Computed values

* K2LiNp3S8 [#1]: r2SCAN+rVV10 shifted to the HSE06 gap calculated onset above band gap 0.12 eV, onset of direct absorption at 10 per μm 1.94 eV, direct absorption at 589 nm 7.1 per μm, efficiency of an ideal solar cell 0.5 μm thick by direct absorption 27.4 %
* Sr2InTeO6 [P21/c]: DFT-r2SCAN daylight through a 10 nm film 84 %, width of hyperbolic range 0.11 eV, mean interband ε2 from 800 to 2500 nm 0.01
* AgNiSe2 [#166]: DFT-r2SCAN states at the Fermi level 0.29 per eV per atom
* Ir6ScTa [#123]: DFT-r2SCAN mean Bader charge (Sc) 1.64 e, mean Bader charge (Ta) 1.80 e, mean Bader charge (Ir) -0.57 e
* AcH2(111) on top of Cu(111): r2SCAN+rVV10 work of separation 2.01 J/m², shortest distance across 1.75 Å, contact potential -2.73 eV
* τ-boride B6Ni21Ta2: DFT-r2SCAN rms displacement along one axis at 298 K (Ta) 0.065 Å, rms displacement along one axis at 298 K (Ni) 0.065 Å, rms displacement along one axis at 298 K (B) 0.072 Å
* GaNiTa [#187]: RPA@r2SCAN formation energy -0.33 eV per atom
* CoNiCu [P4mm]: BEEF-vdW density of states within about 0.4 eV of the Fermi level 1.151 states/eV per atom, spin polarisation near the Fermi level -63.31 %, largest spin moment on one atom 1.698 μB
* Ta4Ti3 [#191]: DFT-PBEsol elastic constant C33 268.8 GPa, elastic constant C44 17.06 GPa, Poisson's ratio (Hill average) 0.425, longitudinal speed of sound in a polycrystal 3.999 km/s, transverse speed of sound in a polycrystal 1.444 km/s, elastic Debye temperature 190.1 K
* Mg4Ni3Pd [#166]: DFT-r2SCAN width of hyperbolic range 0.00 eV, mean interband ε2 from 800 to 2500 nm 24
* BaBi2CdRb2 [#26]: r2SCAN+rVV10 field gradient Vzz (Ba) 4.37 ×10²¹ V/m², field gradient's asymmetry (Ba) 0.16, quadrupole coupling size (Ba) 24.9 MHz, highest NQR line (Ba) 12.5 MHz, field gradient Vzz (Cd) -3.88 ×10²¹ V/m², field gradient's asymmetry (Cd) 0.78
* BaBi2Mn2 [#139]: DFT-PBEsol largest spin moment on one atom 3.825 μB, density of states within about 0.2 eV of the Fermi level 0.130 states/eV per atom [lab value: ordered moment 3.83 μB (ThCr2Si2-type, single crystal, for Mn, 4 K, single-crystal neutron diffraction)]
* F6NaNp [#225]: DFT-r2SCAN formation energy -3.49 eV per atom
* Ba3O7Ta2 [#139]: DFT-r2SCAN rms displacement along one axis at 298 K (Ba) 0.079 Å, rms displacement along one axis at 298 K (Ta) 0.054 Å, rms displacement along one axis at 298 K (O) 0.080 Å
* Cs2LiSb [#216]: DFT-PBEsol calculated band gap 1.06 eV
* AgAlGeTe4 [#82], 300 K: r2SCAN+rVV10 frequency below which heat is carried in 100 nm grains (50%) 33 cm-1, frequency below which heat is carried in 100 nm grains (90%) 63 cm-1